First-principles data

SiO₂ in C222₁; DFT-r2SCAN (remark: signs depend on the cell's orientation); electrons' part of the Pockels coefficient (r41) -0.15 pm/V; electrons' part of the Pockels coefficient (r63) -0.15 pm/V; electrons' part of the Pockels coefficient (r52) -0.15 pm/V
interface between W₃Sr and a-SiO₂; r²SCAN with HSE06 band edges (remark: a learned potential made the glass; doubtful); hole barrier 6.147 eV
Y₂Ni₄ZnP₃ in P-4m2; DFT-r2SCAN; plasma frequency 4.22 eV; rms Fermi velocity 4.84 ×10⁵ m/s; resistivity times mean free path 13.7 ×10⁻¹⁶ Ω m²; lowest plasma frequency 3.65 eV; highest plasma frequency 4.48 eV; resistivity times mean free path along best axis 11.9 ×10⁻¹⁶ Ω m²
Pt(111)/BaWO₄(001) (scheelite structure) interface; r²SCAN+rVV10 (remark: this method failed a lab check: a work of adhesion's change between two substrates); work of separation 0.730 J/m²; work of adhesion (at most twice the metal's surface energy) 0.729 J/m²; contact angle 131 degrees
β-PbO in Pbcm, +2% uniaxial strain along [010]; rev-vdW-DF2; volume 19.9 Å³/atom; vs expt.: unstrained PbO (Pbcm): volume 19.08 Å³/atom (diffraction)
KCu₃Sb₂ in C2/m; DFT-r2SCAN; bulk modulus 36 GPa
ordered LaGa₀.₂₅Al₀.₇₅ in Pmm2; DFT-r2SCAN; states at the Fermi level per eV per atom of its element (La 5d) 0.68; states at the Fermi level per eV per atom of its element (La 4f) 0.052; states at the Fermi level per eV per atom of its element (Ga 4s) 0.013; states at the Fermi level per eV per atom of its element (Ga 4p) 0.38; states at the Fermi level per eV per atom of its element (Al 3p) 0.35
C₂H₄N₄O₂S₂ in P2₁/c; r²SCAN+rVV10; volume 11.2 Å³/atom; vs expt.: volume 11.74 Å³/atom (293 K, diffraction)
MgNi2RuC in P4/mmm; DFT-r2SCAN; states at the Fermi level 0.12 per eV per atom
ScRu₂BP in Cmcm; HISS; density of states within about 0.2 eV of the Fermi level 0.308 states/eV per atom
Ti₇Pb₄ in R-3m; MACE-MPA-0 (machine-learned potential); lowest optical phonon at the zone centre (negative if imaginary) -68.64 cm⁻¹
Ni₂Pt₅Ga in Pbam; DFT-r2SCAN; net moment 0.00 μB/atom
La₂PtZn₃Ge₄ in P-4m2; DFT-r2SCAN; volume 19.6 Å³/atom
Li₂LaV₂O₆ in P4/mmm, double counting: following, bands: pbesol, kelvin: 600; PBEsol+DMFT at 600 K; magnetic ions' share of the states at the poorer edge of the gap by DMFT, taken as 0 if there is no gap or a wide band sets it 0.00 %
Sr₂NiSn₆ in P-3m1; DFT-r2SCAN; states at Fermi level with spin-orbit coupling 0.42 per eV per atom
amorphous As–Se (13 at.% As and 87 at.% Se); r²SCAN+rVV10 (remark: a learned potential made the glass); density 4.27 g/cm³
Ta₂Nb₅Ir in I4/mmm; DFT-r2SCAN; resistivity times mean free path along worst axis 14.4 ×10⁻¹⁶ Ω m²
Bi₂I₄O₁₃ in P2₁2₁2₁; revPBE+D3; energy of formation -0.57 eV/atom
Au2In in I4/mmm, (001) surface, ending in Au over In; DFT-r2SCAN; surface energy 0.96 J/m2
PbCd₄Te₅ in Imm2; r²SCAN+rVV10; band centre from the valence band top (filled shells, Te 5s) -10.88 eV; electrons per atom (filled shells, Te 5p) 4.9; band centre from the valence band top (filled shells, Te 5p) -2.14 eV
HfIrZn₂ in Pmmn; DFT-r2SCAN; elastic constant (C11) 265 GPa; elastic constant (C12) 134 GPa; elastic constant (C13) 117 GPa; elastic constant (C22) 250 GPa; elastic constant (C23) 123 GPa; elastic constant (C33) 177 GPa
RaGaSiH in P3m1; DFT-r2SCAN; energy of formation -0.43 eV/atom
ZnIn2Se4 in I-4; r²SCAN and r²SCAN+rVV10 (remark: signs depend on the cell's orientation); Pockels coefficient (r63) 4.15 pm/V; Pockels coefficient (r41) 3.64 pm/V; Pockels coefficient (r51) 0.28 pm/V; Pockels coefficient (r13) 0.15 pm/V
GeO₂ in P1; DFT-HSE06; computed least direct gap 5.30 eV; computed band gap with spin-orbit coupling 5.30 eV; vs expt.: GeO2 (rutile, P42/mnm): optical gap 5.35 eV (direct-allowed transition), band gap 4.68 eV (10 K, optical absorption)